First-principles data

At the r2SCAN level, trigonal Ag2 F8 P1 (P-3m1, #164) shows a 4d-projected electron count per Ag site in the occupied bands of 9.6, a silver 4d band centre (filled states only, Fermi level at zero) of -1.99 eV, a 3p-projected electron count per P site in the occupied bands of 0.8, a phosphorus 3p band centre (filled states only, Fermi level at zero) of -8.23 eV, a 2p-projected electron count per F site in the occupied bands of 5.6 and a fluorine 2p band centre (filled states only, Fermi level at zero) of -4.49 eV.
When PbTe (Fm-3m) is measured, the density is 8.16 g/cm³ (given as specific gravity) and the cohesive energy is 465 kJ/mol (heats of formation). At the r²SCAN+rVV10 level, rock-salt lead(II) telluride (Fm-3m, #225) shows a mass per unit volume of 8.13 g cm⁻³ and an energy of cohesion of 3.29 eV/atom.
At the r²SCAN+rVV10 with HSE06 band edges level, the Rb2TeCl6(111)/InN(0001)A interface shows a valence band offset Ev(Rb2TeCl6) − Ev(InN) of -1.80 eV and a conduction band offset Ec(Rb2TeCl6) − Ec(InN) of 0.59 eV.
According to r2SCAN, tetragonal Ga1 La2 Rh4 Sb3 (P-4m2, #115) has a theoretical bandgap of 0.00 eV.
At the r2SCAN level, orthorhombic Al3 La3 Sn2 (Cmcm, #63) shows a 5d-projected electron count per La site in the occupied bands of 2.2, a lanthanum 5d band centre (filled states only, Fermi level at zero) of -1.74 eV, a 4f-projected electron count per La site in the occupied bands of 0.1, a lanthanum 4f band centre (filled states only, Fermi level at zero) of -1.56 eV, a 3p-projected electron count per Al site in the occupied bands of 2.1 and an aluminum 3p band centre (filled states only, Fermi level at zero) of -2.37 eV.
At the r²SCAN+rVV10 level, trigonal Ni2 Rh7 (P-31m, #162) shows an enthalpy of formation of 0.05 eV/atom.
At the r²SCAN+rVV10 level, MgIn2Bi2 (Cm) (remark: metallic, and in good metals electrons carry most of the heat) shows a bulk/shear modulus ratio of 4.22, a speed of longitudinal sound waves of 2.32 km s⁻¹, a S-wave velocity VS of 0.98 km s⁻¹, an average speed of sound of 1.11 km s⁻¹, a T_Debye of 106 K and a theoretical minimum κL of 0.25 W m⁻¹ K⁻¹.
According to r²SCAN+SOC, electrons in ZnAl10O16 (R3m) has a thermopower S with 1e+18 carriers/cm³ at 900 K of -522 μV/K, a thermopower S with 1e+19 carriers/cm³ at 900 K of -326 μV/K and a thermopower S with 1e+20 carriers/cm³ at 900 K of -146 μV/K.
At the r2SCAN level, tetragonal Fe1 Rh1 Si2 Y1 (I-4m2, #119) shows a mean Y Bader volume of 14.6 Å3, a mean Fe Bader volume of 13.5 Å3, a mean Rh Bader volume of 19.8 Å3 and a mean Si Bader volume of 15.4 Å3.
When Cd0.5Zn0.5Se0.5S0.5 (wurtzite, P63mc) is measured, the band gap is 2.43 eV (film, 300 K, optical transmission) and the band gap is 2.45 eV (film, 300 K, optical transmission). According to HSE06, trigonal ordered Cd0.5Zn0.5Se0.5S0.5 (P3m1, #156) has a theoretical smallest direct gap of 1.66 eV, a theoretical SOC-corrected band gap of 1.52 eV and a theoretical minimum direct band gap with spin-orbit coupling of 1.52 eV.
According to r²SCAN+rVV10 with HSE06 band edges, the PbF2(111)/SrCuAs(0001) interface has a valence band offset Ev(PbF2) − Ev(SrCuAs) of -4.41 eV.
According to r2SCAN, monoclinic Ca2 Li3 S6 Ta1 (C2/m, #12) has an effective mass of electrons in the [10−1] direction of 0.83 m_0, an electron effective mass along a direction 2° from [101] of 1.1 m_0 and an electron effective mass along the b axis of 1.3 m_0.
According to r2SCAN, monoclinic Ag1 Ca1 Gd1 S3 (C2/m, #12) has a dNN(Ag–S) of 2.48 angstrom, a dNN(Gd–S) of 2.76 angstrom and a dNN(Ca–S) of 2.93 angstrom.
According to r2SCAN, tetragonal ordered Sr2CuW0.5Mo0.5O6 (P4/m, #83) has a second-order elastic constant C16 of 2.9 GPa.
At the r2SCAN level, hexagonal Cu1 Hf6 Sb2 (P-62m, #189) shows a mean interband ε″ (800–2500 nm) of 26.
According to r2SCAN, Y2Si2O7 (Pnma) has an isochoric specific heat capacity (298 K) of 0.542 J/g·K.
At the r²SCAN+D4, with independent particles level, Li2LuCu2Te4 (R-3m) (gap: HSE06, wavelength: 248, period: 100, width: 30, height: 200) shows a film RI at 248 nm of 2.74 and an extinction coefficient k of the film at 248 nm of 1.59.
According to r²SCAN+U, monoclinic Ca1 Mn1 O8 P2 (C2/m, #12) has a shear modulus of 63.4 GPa, a Young's modulus (Y) of 153 GPa, a Poisson's ratio (μ) of 0.21, a mass per unit volume of 3.41 g cm⁻³, a bulk modulus under hydrostatic loading of 77.8 GPa and a universal anisotropic index of 0.83.
According to HSE06, the (001) surface of Rh2Ga5 (C2/c) (10.7 Å film) has a WF of 4.12 eV.
At the r2SCAN level, cubic Cr1 Mn1 V2 (F-43m, #216) shows a local magnetic moment on Cr of -2.16 μ_B and a local magnetic moment on Mn of 2.61 μ_B.
According to r2SCAN, orthorhombic Li2CuO2 (lithium cuprate) (Immm, #71) (at 300 K) has an a-axis lattice thermal conductivity of 41 W m⁻¹ K⁻¹, a lattice thermal conductivity along [010] of 16 W m⁻¹ K⁻¹ and a κL,c of 21 W m⁻¹ K⁻¹.
At the r²SCAN+rVV10 level, orthorhombic In3 Mg3 Y2 (Pmmm, #47) shows a bulk modulus B0 of 57 GPa.
According to vdW-DF2, triclinic In2 O16 Rb2 Te6 (P-1, #2) has a theoretical bandgap of 2.91 eV.
At the r2SCAN level, orthorhombic Lu1 Os1 Pd1 (Imma, #74) shows an average volume per atom of 17.6 A^3/atom.
At the r2SCAN level, tetragonal Cl5 Nb1 S1 Tl2 (I4mm, #107) shows a hole eff. mass (directional harmonic avg.) of 0.784 m_0.
At the r²SCAN+SOC level, monoclinic As2 S2 Se1 (P21/c, #14) (remark: The undoped crystal's own electrons and holes change the coefficient by 10 μV/K or more up to 10¹⁸ per cm³ at 900 K, and the second set's often at heavier doping and lower temperature too. Those values hang on the gap, and on giving electrons and holes the same relaxation time. r2SCAN usually makes a gap too narrow. HSE06 gives these bands a gap of 1.80 eV) shows a Seebeck coefficient α (undoped, direction of maximum σ, T = 600 K) of -696 μV/K, a Seebeck coefficient α (undoped, direction of maximum σ, T = 900 K) of -513 μV/K, a 600 K undoped thermopower along the axis of second-highest σ of 103 μV/K, a 900 K undoped thermopower along the axis of second-highest σ of -59 μV/K, a Seebeck coeff. (intrinsic, 3rd most conductive direction, 600 K) of 57 μV/K and a Seebeck coeff. (intrinsic, 3rd most conductive direction, 900 K) of 6 μV/K.
According to r²SCAN with HSE06 band edges, the point defect Sm_Zr in monoclinic zirconium dioxide (P21/c, #14) has a number of unpaired electrons outside 4f shells in charge state +1 of 0.00, a number of unpaired electrons outside 4f shells in charge state 0 of 1 and a number of unpaired electrons outside 4f shells in charge state -1 of 0.00.
According to MACE-MPA-0 (machine-learned potential), rhombohedral Cd1 Se4 Sn3 (R-3m, #166) (R3m order with 25% unlike pairs) has a bulk modulus B0 of 49 GPa.
At the HSE06+SOC level, electrons in delta′-strontium metasilicate shows a thermopower S with 1e+18 carriers/cm³ at 600 K of -476 μV/K, a thermopower S with 1e+19 carriers/cm³ at 600 K of -281 μV/K and a thermopower S with 1e+20 carriers/cm³ at 600 K of -113 μV/K.
At the r2SCAN level, trigonal O6 Re2 Si1 (P-31m, #162) (temperature: 300) shows a κL along c at 300 K (r2SCAN-BTE) of 54.20 W m⁻¹ K⁻¹.
At the r2SCAN level, tetragonal Ir1 Ni2 Pt1 Rh4 (P4/mmm, #123) shows an interband part of Im ε(ω) at a photon energy of 0.5 eV of 168, an interband part of Im ε(ω) at a photon energy of 0.75 eV of 101, an interband part of Im ε(ω) at a photon energy of 1 eV of 87, an interband part of Im ε(ω) at a photon energy of 1.25 eV of 77, an interband part of Im ε(ω) at a photon energy of 1.5 eV of 55 and an interband part of Im ε(ω) at a photon energy of 2 eV of 35.
At the revPBE level, Lu (P63/mmc) shows a m_spin(Lu) of 0.00 μ_B.